DFT results

Q: What does r2SCAN+rVV10 give for tetragonal KInTe2(100) on a trigonal GST(0001) substrate?
A: The work of separation W_sep is 0.22 J m-2, the shortest interatomic distance across the interface is 3.67 angstrom and the interfacial dipole is -0.01 eV.

Task: estimate the r2SCAN+U result for a (10-3)-oriented surface of BaMgMnF7 (P21/c, #14) (a half-occupied layer of BaMgMnF7 termination above BaMgMnF7 and BaMgMnF7).
Answer: energy of occupied surface states above the valence band maximum 0.32 eV and average surface stress (fxx + fyy)/2 (positive in tension) 0.3 N/m

Q: What does r²SCAN give for LaPd2In2 (P21/m, #11)?
A: The incompressibility is 90 GPa.

Task: estimate the r2SCAN+D3(BJ) result for tetragonal SrSnO3 (I4/mcm) (-3.6% uniaxial strain along [110]).
Answer: median photon energy hν for optical transitions 9.813 eV

Q: What does BEEF-vdW give for GaAlN2 (P3m1) (-2.4% biaxial strain in the (10-10) plane)?
A: The mean atomic volume is 11 Å³/atom.

Q: What does LDA give for PbSnCuSe3 (P21/m, #11)?
A: The D(E) averaged from about 0.4 eV below to about 0.4 eV above EF is 0.406 states/eV per atom.

Q: What does r²SCAN give for CmIrO4 (P21/c, #14)?
A: The total magnetic moment is 5 μB per formula unit, the magnetic polarization J is 0.77 T and the spin polarization P at the Fermi energy is 93 %.

Q: What does revPBE+D3 give for cubic ZrO2?
A: The theoretical band-gap energy is 3.4 eV.
In experiments on it, the band gap is 5.8 eV (cubic fluorite, indirect).

Task: estimate the r²SCAN result for SrMg3(P2O7)2 (P21/c).
Answer: m*_DOS (electrons) 0.49 m₀, 300 K effective density of conduction-band states NC 8.6e+18 cm^-3, energy difference between the first and second conduction bands 1.56 eV, hole mass 10 m₀, density of states effective mass of holes 8.5 m₀ and Nv at 300 K 6.3e+20 cm^-3

Q: What does r2SCAN+U give for RbPb2PuCl8 (P-1, #2)?
A: The unsigned on-site spin magnetic moment (Pu, w/ SOC) is 4.55 μ_B and the total spin magnetization with SOC is 4.85 μB per formula unit.

Task: estimate the r²SCAN result for LaNi2Si2 (P4/nmm).
Answer: modulus of rigidity 63 GPa and modulus of elasticity 163 GPa

Task: estimate the r²SCAN result for AsPO5 (P212121, #19).
Answer: refractive index na (E ∥ a) 1.790, refractive index nb (E ∥ b) 1.733 and index of refraction for c-polarized light 1.743

Task: estimate the HSE06 on a learned potential's paths result for Ag vacancy diffusion in Sr2Ag2SeSF2 (P4mm, #99) (ion charge: 1, path: the easiest).
Answer: migration energy 0.06 eV

Task: estimate the r2SCAN+rVV10 result for I41/amd MoB(001) on Fm-3m RaF2(110).
Answer: shortest interatomic distance across the interface 2.17 angstrom and interfacial dipole 2.06 eV

Q: What does r²SCAN give for Ag2Zn4Al5 (Pbam, #55)?
A: The 4d-projected local density of states at the Fermi level per eV per silver atom is 0.053, the 3d-projected local density of states at the Fermi level per eV per zinc atom is 0.011 and the 3p-projected local density of states at the Fermi level per eV per aluminum atom is 0.26.

Q: What does r2SCAN+rVV10 give for Rb4LuSbCl12 (P4/mmm, #123)?
A: The E above hull is 0.0 meV/atom, the atomisation energy per atom is 3.47 eV/atom, the density ρ is 3.46 g/cm³ and the SOC-corrected formation energy is -1.999 eV/atom.

Task: estimate the r²SCAN result for AuSn2 (Fm-3m, #225).
Answer: heat of formation 0.0 eV/atom
In the lab, AuSn2 (Pbca) shows a formation enthalpy of -42.5 kJ/mol (by solution calorimetry).

Task: estimate the r2SCAN+rVV10 result for RbNaThBr6 (P-31c, #163).
Answer: mean atomic volume 38 Å³/atom

Task: estimate the r²SCAN result for Tm2Co12P7 (P-6, #174).
Answer: Drude plasma frequency 1.37 eV, square root of the mean-square Fermi velocity 1.46 ×10⁵ m/s, bulk resistivity × electron mean free path 41.2 ×10⁻¹⁶ Ω m², lowest plasma frequency ωp 1.07 eV, largest intraband plasma frequency 1.82 eV and ρλ product along the best axis 22.4 ×10⁻¹⁶ Ω m²

Q: What does r²SCAN give for CaCdGe (P-62m)?
A: The lightness (L*) is 82, the a* value is 1, the color parameter b* is 3 and the C* value in CIELAB color space is 3.

Task: estimate the r²SCAN result for AcMn2O6 (P-31m).
Answer: Curie temperature TC 266 K, mean-field transition temperature TMF 387 K and Weiss temperature 387 K

Q: What does r²SCAN give for La3Ag2Ga9 (Immm)?
A: The electric field gradient (EFG) Vzz at silver nuclei is 2.65 ×10²¹ V/m² and the EFG asymmetry (Ag) is 0.13.

Q: What does r²SCAN give for La2MgNi4Ga3 (P-4m2, #115)?
A: The real part of the dielectric function at 633 nm is -9.6 and the imaginary part of the dielectric function at 633 nm is 17.

Task: estimate the r2SCAN+U result for monoclinic CsCoPO4.
Answer: m*_DOS (electrons) 7.4 m₀, 300 K effective density of conduction-band states NC 5.1e+20 cm^-3, splitting between the lowest CB and the next like-spin CB 0.00 eV, energy separation to the opposite-spin conduction band minimum 0.06 eV, hole mass 25 m₀ and density of states effective mass of holes 8.3 m₀

Task: estimate the HSE result for W3VCrN5 (R3m, #160) (remark: not the ground state).
Answer: D(E) averaged from about 0.2 eV below to about 0.2 eV above EF 0.261 states/eV per atom, DOS spin polarization near EF 9.09 % and maximum local spin moment 2.586 μ_B

Q: What does HSE06 + SOC give for holes in CdZnGe2P4 (I-4)?
A: The peak relaxation-time-normalized power factor at 300 K with S at least 100 μV K⁻¹ in absolute value is 14 ×10¹⁰ W/(m K² s).

Task: estimate the r2SCAN and r2SCAN+rVV10 result for MgCdTe2 (R3m).
Answer: static dielectric constant ε0 9

Task: estimate the r2SCAN+rVV10 result for the (10-17) surface of Pb4Zr3TeO13 (R3m).
Answer: γ_surf 1.1 J m-2

Task: estimate the r2SCAN+U result for ZnMnSn2O6 (R3).
Answer: electric field gradient (EFG) Vzz at zinc nuclei 3.08 ×10²¹ V/m², EFG asymmetry (Zn) 0.00, Zn quadrupolar coupling constant CQ (absolute value) 9.08 MHz, highest nuclear quadrupole resonance frequency of zinc 2.72 MHz, electric field gradient (EFG) Vzz at manganese nuclei 2.91 ×10²¹ V/m² and EFG asymmetry (Mn) 0.00

Task: estimate the r2SCANh result for Ag3AuIn2(SO4)6 (P-1).
Answer: theoretical band-gap energy 1.9 eV

Q: What does GGA-PBEsol give for In2AgSn2 (P-3m1, #164)?
A: The mean atomic volume is 26 Å³/atom.

Task: estimate the AM05 result for MnP-type CoP.
Answer: Co spin moment 0.00 μ_B